At the GGA-PBEsol level, CuY [Cmcm] (in the unit cell of YAu) shows a polycrystalline shear wave velocity of 1.579 km s⁻¹ and a Debye temperature Θ_D from the average sound velocity of 185.8 K. Measurements on unstrained CuY (Pnma) find a Debye temperature of 260 K (calorimetric, calorimetry 2-80 K).
At the GGA-PBEsol level, WMo₃N₈ [P6̄m2] shows a polycrystalline shear wave velocity of 5.103 km s⁻¹ and a Debye temperature Θ_D from the average sound velocity of 800.2 K.
At the GGA-PBEsol level, InAl₂YN₄ [P2/m] shows a polycrystalline shear wave velocity of 4.537 km s⁻¹ and a Debye temperature Θ_D from the average sound velocity of 677.8 K.
According to MACE-MPA-0 (machine-learned potential), Cu₄ScLuO₈ [I4̄] has a polycrystalline shear wave velocity of 3.011 km s⁻¹ and a Debye temperature Θ_D from the average sound velocity of 460.5 K.
At the GFN1-xTB (tight binding) level, PbSiGe₆ [I4̄] shows a polycrystalline shear wave velocity of 2.340 km s⁻¹ and a Debye temperature Θ_D from the average sound velocity of 263.8 K.
According to GGA-PBEsol, BiAlGaSb [Cc] has a polycrystalline shear wave velocity of 2.096 km s⁻¹ and a Debye temperature Θ_D from the average sound velocity of 222.6 K.
According to MACE-MPA-0 (machine-learned potential), Ti₄MgCaO₈ [Amm2] has a polycrystalline shear wave velocity of 4.029 km s⁻¹ and a Debye temperature Θ_D from the average sound velocity of 613.3 K.
According to PET-OMat-S (machine-learned potential), Ca₆SbP₅ [P31m] has a polycrystalline shear wave velocity of 3.044 km s⁻¹ and a Debye temperature Θ_D from the average sound velocity of 341.7 K.
According to r2SCAN meta-GGA, TaAl [Cmmm] has a polycrystalline shear wave velocity of 2.314 km s⁻¹ and a Debye temperature Θ_D from the average sound velocity of 303.8 K.
According to GGA-PBEsol, CoMo₈ [I4/mmm] has a polycrystalline shear wave velocity of 3.259 km s⁻¹ and a Debye temperature Θ_D from the average sound velocity of 441.7 K.
According to PET-MAD-S 1.6 (machine-learned potential), BiCd₂Mg₂Li₄Sb₃ [Fmm2] has a polycrystalline shear wave velocity of 2.329 km s⁻¹ and a Debye temperature Θ_D from the average sound velocity of 262.5 K.
According to HISS, SnCd₄SiO₈ [P2/m] has a polycrystalline shear wave velocity of 2.831 km s⁻¹ and a Debye temperature Θ_D from the average sound velocity of 418.9 K.
According to GGA-PBEsol, Sc6InN7 [Immm] has a polycrystalline shear wave velocity of 5.434 km s⁻¹ and a Debye temperature Θ_D from the average sound velocity of 795.7 K.
According to r2SCAN meta-GGA, Pd₆MnNb [P4/mmm] (under an applied pressure of 10 GPa) has a polycrystalline shear wave velocity of 2.965 km s⁻¹ and a Debye temperature Θ_D from the average sound velocity of 406.2 K.
At the GGA-PBEsol level, PtZnSrO₄ [P2/m] shows a polycrystalline shear wave velocity of 2.574 km s⁻¹ and a Debye temperature Θ_D from the average sound velocity of 358.5 K.
According to GGA-PBEsol, Zn₂CaCs₂S₄ [C2/m] has a polycrystalline shear wave velocity of 2.210 km s⁻¹ and a Debye temperature Θ_D from the average sound velocity of 247.7 K.